Crystal; Symmetry; Case; Functional; V/N [Å^3/atom]; experiment
Nb₂Au₃; I4/mmm, #139; -; r2SCAN; 17; -
MgCdIn; F-43m, #216; -; HSE12s; 26; -
Ag8Cd4HfSi3Te8Se8; C2; -; r2SCAN+rVV10; 28; -
CoRu2Sb; Fm-3m; +2% biaxial strain in the (111) plane; rVV10; 15; -
Sc₂W₄Ga₃C₃; C2/c, #15; -; r2SCAN; 14; -
K₈MnGa₄Al₃O₁₆(OH)₄; P1, #1; -; r2SCAN; 14; -
C4H5F2NO2; P21/c; at 3 GPa; rVV10; 8; C4H5F2NO2 (P21/c) at ambient pressure: volume = 9.49 Å³/atom (293 K, diffraction)
Tl₂WO₆; P2/c, #13; -; r2SCAN; 13; -